{"formula": "hcp Ag", "xc": "PBEsol", "lowest optical phonon frequency at Γ (imaginary shown as negative) [cm^-1]": 68.91}
{"formula": "2H-SnS2", "case": "-1.5% biaxial strain in the (0001) plane, other dimensions held", "xc": "r²SCAN+D3(BJ)", "effective mass of electrons [m0]": 0.41}
{"formula": "B2 TiNi", "case": "double counting: fixed, kelvin: 600", "observed": "TiNi (austenite, Pm-3m): band gap = 0 eV (metallic, no gap)", "xc": "PBEsol+DMFT at 600 K with a fixed double counting, paramagnetic", "PM-state E_gap (DMFT) [eV]": 0.0, "DMFT quasiparticle mass enhancement m*/mb": 1.3, "DMFT electronic specific heat coefficient per formula unit [mJ/(mol K²)]": 8.0, "DMFT long-time local moment along one axis in the paramagnetic state, maximum over sites [Bohr magnetons]": 0.2, "largest equal-time local moment along one axis in DMFT [Bohr magnetons]": 1.65}
{"formula": "Cr4B6O15", "sg": "P21", "xc": "r²SCAN+U", "volumetric mass density [g cm⁻³]": 3.21, "E_hull (compound itself excluded from the hull) [meV atom⁻¹]": 36}
{"formula": "CaC2", "sg": "I4/mmm", "case": "at 15 GPa", "xc": "PBE", "remark": "doubtful", "harmonic average of the effective mass of holes over crystal directions [m0]": 2.068}
{"formula": "VMo3N4", "sg": "P-3m1", "case": "neutral boron interstitial, 32-atom cell", "xc": "PBEsol", "electronic DOS in a window of about ±0.4 eV centered on the Fermi energy [states/eV per atom]": 0.454}
{"formula": "TlCu2Te2", "sg": "I4/mmm", "xc": "r²SCAN", "volumetric mass density [g cm⁻³]": 7.79, "E_hull (compound itself excluded from the hull) [meV atom⁻¹]": -31, "cohesive energy of the solid [eV atom⁻¹]": 3.08, "D(EF) [per eV per atom]": 0.331}
{"formula": "Sr2ScNbO6", "sg": "Fm-3m", "xc": "r²SCAN", "net magnetic moment μ [μ_B/atom]": 0.00}
{"formula": "VCo2Zn", "sg": "Fm-3m", "case": "double counting: fixed, kelvin: 600", "xc": "PBEsol+DMFT at 600 K with a fixed double counting, paramagnetic", "PM-state E_gap (DMFT) [eV]": 0.0, "DMFT quasiparticle mass enhancement m*/mb": 1.7, "DMFT electronic specific heat coefficient per formula unit [mJ/(mol K²)]": 18.2, "DMFT long-time local moment along one axis in the paramagnetic state, maximum over sites [Bohr magnetons]": 0.4, "largest equal-time local moment along one axis in DMFT [Bohr magnetons]": 1.86}
{"formula": "IrI2Cl", "sg": "C2/m", "xc": "r²SCAN+rVV10", "ΔEf [eV atom⁻¹]": -0.37}
{"formula": "VNi2B4", "sg": "Immm", "xc": "r²SCAN", "ΔEf [eV atom⁻¹]": -0.48}
{"formula": "ScBr2F", "sg": "Immm", "xc": "HSE06", "theoretical Eg^dir [eV]": 4.23}
{"formula": "ordered In0.5Ga0.5Se", "sg": "R3m", "case": "2D slab, 4 layers", "xc": "PBEsol+D3(BJ)", "cleavage energy Ecl [J m-2]": 0.52}
{"formula": "CrB4", "sg": "Pnnm", "observed": "bulk modulus = 232 GPa", "xc": "r²SCAN", "compression modulus [GPa]": 282}
{"formula": "Na2AuSb", "sg": "Cmcm", "observed": "volume = 25.62 Å³/atom (diffraction)", "xc": "r²SCAN+rVV10", "average volume per atom [Å3/atom]": 25.1}
{"formula": "Cs3NbO4", "sg": "I-43m", "case": "window: 120 400", "xc": "PBEsol", "ω_max(Γ) without LO-TO splitting [cm^-1]": 783}